Calculated properties

Compound & Symmetry & System & Method & Remark & Result & experiment \\
\hline
Rb$_{2}$AuP & Cmcm & - & PBE & - & calculated band gap 0.92 eV & - \\
Y$_{3}$Os$_{2}$Ge$_{3}$ & Cmcm & - & r2SCAN & - & root-mean-square Fermi velocity 3.03 10⁵ m/s & - \\
CsCl-type TiFe & - & - & SCAN & - & calculated band gap 0.00 eV & band gap 0 eV (CsCl type, a metal, no gap) \\
TlGa3O6 & Cm & - & HSE06 & - & volume 11.8 Å³/atom & - \\
ordered Na$_{0.5}$Li$_{0.5}$I & I-42d & - & r2SCAN & - & static dielectric constant 4.5 & - \\
TlCu2InSe4 & I-4 & share: 30 & HSE06 with 30% exact exchange & - & band gap by HSE06 with 30% exact exchange 0.38 eV & - \\
Zr$_{2}$CN & R-3m & - & PBE & doubtful: it includes the strain energy of another functional's geometry & formation energy -1.38 eV/atom & - \\
CsNiCrF$_{6}$ & Imma & - & r2SCAN+U & - & formation energy -2.88 eV/atom & - \\
VGeSi & P4/nmm & - & r2SCAN & - & lowest optical phonon at the zone centre (negative if imaginary) 156.9 cm⁻¹ & - \\
TaWMoIr & F-43m & - & MACE-MPA-0 (machine-learned potential) & without LO-TO splitting & highest zone-center phonon 186 cm-1 & - \\
B20 iron monosilicide(001) surface & - & film 11.1 angstroms in thickness & rev-vdW-DF2 & doubtful: it includes the strain energy of another functional's geometry & surface energy 2.71 J/m2 & - \\
SiN & Cmc21 & - & r2SCAN & - & density 2.78 g/cm³; energy above competing phases 144 meV/atom; cohesive energy 5.71 eV/atom & SiN (phase not stated): density 3.17 g/cm³ (silicocyanogen, (Si2N2)x) \\
W$_{3}$SnC & Pm-3m & - & SevenNet-l3i5 (machine-learned potential) & - & longitudinal speed of sound in a polycrystal 4.514 km/s; transverse speed of sound in a polycrystal 1.927 km/s; elastic Debye temperature 261.3 K & - \\
Y₂MnH₆ (yttrium manganese hydride) & Fm3̄m & - & r2SCAN & - & formation energy -0.56 eV/atom & - \\
Sn3SSe5 & Cm & sheet, 2 layers & MACE-MPA-0+D3(BJ) (machine-learned potential) & - & cleavage energy 0.38 J/m2 & - \\
VOs$_{3}$ & P6$_{3}$/mmc & - & PBE & - & density 18.36 g/cm³; cohesive energy 7.75 eV/atom; states at Fermi level 1.40 per eV per atom & - \\
BaWO$_{4}$ (barium tungstate) & I-42m & - & HSE06 & - & volume 19.0 Å³/atom & - \\
BaAu$_{2}$Se$_{2}$ & I4/mmm & - & PBEsol & - & formation energy -0.68 eV/atom & - \\
Cs$_{3}$AgSi$_{4}$ & Pmmn & temperature: 300 & Boltzmann equation in PET-MAD, on a structure that the potential relaxed and DFT didn't & - & share of the lattice thermal conductivity that is tunnelling between modes at 300 K by the Boltzmann equation in a learned potential 25 %; share of the heat-carrying phonons' scattering that is by four-phonon collisions at 300 K by the Boltzmann equation in a learned potential 16 %; free path beyond which half of the heat is carried at 300 K by the Boltzmann equation in a learned potential 3.1 nm & - \\
PaPtP & Cc & - & r2SCAN & - & volume 19.1 Å³/atom & - \\
alpha-aluminum hydride & - & P = 4.5 GPa & PBEsol & - & change in volume -9.259 % & - \\
SrMgZn$_{4}$P$_{4}$ & C2/m & - & PBEsol & - & formation energy -0.53 eV/atom & - \\
ordered Ga$_{0.5}$Al$_{0.5}$N & R3m & +1.6% (0001) biaxial strain & rev-vdW-DF2 & - & hole mass (harmonic mean over directions) 0.475 m_e; energy relative to the unstrained cell 7.660 meV/atom; mean in-plane stress, positive in tension 6.872 GPa & - \\
rock-salt lithium chloride & - & - & PBE & - & volume 17.2 Å³/atom & volume 17.00 Å³/atom (diffraction) \\
VZrTiN$_{3}$ & I4mm & - & PBEsol & - & formation energy -1.59 eV/atom & - \\
ordered MoS$_{1.5}$Te$_{0.5}$ & P2$_{1}$/m & 2D sheet, 1L & PBE+D3(BJ) & - & cleavage energy 0.52 J/m2 & - \\
Pd2PtIn & I4/mmm & - & r2SCAN & - & volume 16.1 Å³/atom & - \\
ordered PdSi$_{0.5}$Ge$_{0.5}$(010) surface & Pmc2$_{1}$ & film 18.5 angstroms in thickness & PBE & - & density of states within about 0.2 eV of the Fermi level 0.371 states/eV per atom & - \\
Nb$_{2}$F$_{9}$ & C2 & - & r2SCAN & - & density 3.35 g/cm³; energy above competing phases 78 meV/atom; cohesive energy 5.11 eV/atom & - \\
Li$_{6}$NHBr$_{2}$ & Fm-3m & - & r2SCAN+D4 & - & density 2.47 g/cm³; energy above competing phases 77 meV/atom & - \\
Ge$_{2}$PtS$_{3}$Se$_{3}$ & - & 2D sheet, in-plane strain: +2%, biaxial & HSE06@PBE & - & calculated smallest direct gap 1.342 eV & - \\
Ba2PbZrO6 & P4/nbm & - & HSE06 & - & calculated least direct gap 1.38 eV; calculated band gap with spin-orbit coupling 1.36 eV & - \\